r²SCAN+U predicts that a random mixed crystal of Sr<sub>2</sub>V<sub>0.25</sub>Ru<sub>0.75</sub>O<sub>4</sub> (I4/mmm) (remark: One of its two starts of the spins gave no result, and may have been far lower, so its energies are only upper limits) has an average volume per atom of 14 Å3/atom.
r²SCAN+SOC predicts that the Ti-Cd-Cu compound Ti<sub>6</sub>Cd<sub>2</sub>Cu (Fmmm) (uniaxial strain ε = +2.25% along [010]) has an average volume per atom of 17 Å3/atom.
PET-OMat-S+D3(BJ) (machine-learned potential) gives Hg<sub>2</sub>SO<sub>4</sub> (P2/c) (uniaxial strain ε = -2.4% along [010]) an average volume per atom of 17 Å3/atom. Experiment gives unstrained Hg2SO4 (P2/c) a volume of 16.59 Å³/atom (295 K, diffraction).
r2SCAN meta-GGA gives the iridium boride Ir<sub>2</sub>B (P6<sub>3</sub>/mmc) an average volume per atom of 12 Å3/atom.
r2SCAN meta-GGA gives the scandium gallium antimonide Sc<sub>5</sub>Ga<sub>2</sub>Sb<sub>2</sub> (Cmce) an average volume per atom of 22 Å3/atom.
MACE-MPA-0 (machine-learned potential) gives ZnSiO3 (Amm2) an average volume per atom of 14 Å3/atom. In experiments on ZnSiO3 (C2/c), the volume is 11.05 Å³/atom (diffraction).
r²SCAN+rVV10 gives the cesium yttrium neptunium sulfide Cs<sub>4</sub>YNp<sub>3</sub>S<sub>8</sub> (R-3m) an average volume per atom of 30 Å3/atom.
MACE-MPA-0 (machine-learned potential) gives Sr2PdAuIn4 (Amm2) an average volume per atom of 26 Å3/atom.
r²SCAN+rVV10 gives the In-Ga-Bi compound InGaBi (P2<sub>1</sub>/m) an average volume per atom of 26 Å3/atom.
N12 predicts that the silver zinc gallium telluride AgZn<sub>2</sub>GaTe<sub>4</sub> (I-42m) has an average volume per atom of 29 Å3/atom.
r2SCAN meta-GGA predicts that Y5Ag2Ga2 (Cmce) has an average volume per atom of 25 Å3/atom.
r²SCAN+rVV10 gives the molybdenum gallium germanide MoGaGe<sub>2</sub> (I4/mmm) an average volume per atom of 16 Å3/atom.
r²SCAN+U predicts that the copper chromium fluoride CuCrF<sub>6</sub> (R-3) has an average volume per atom of 11 Å3/atom.
DFT (PBEsol) gives gamma-TaNO (uniaxial strain ε = -1.5% along [001]) an average volume per atom of 13 Å3/atom. When unstrained TaNO (C2/m) is measured, the volume is 13.51 Å³/atom (diffraction).
HSE06+D3 predicts that the gold chloride AuCl<sub>3</sub> (P2<sub>1</sub>/c) (uniaxial strain ε = -1.5% along [100]) has an average volume per atom of 28 Å3/atom. Measurements on unstrained AuCl3 (P21/c) find a volume of 26.81 Å³/atom (diffraction).
r2SCAN meta-GGA gives the Ti-V-Pd compound TiV<sub>3</sub>Pd<sub>12</sub> (P4/mmm) an average volume per atom of 15 Å3/atom.